| Formula | Space group | Theory | Volume [A^3/atom] | observed |
|---|---|---|---|---|
| CuAlSeS | No. 24 | HSE06 hybrid DFT | 20 | - |
| I-AuBr | I41/amd | r2SCAN+rVV10 | 28 | volume 27.85 Å³/atom (diffraction) |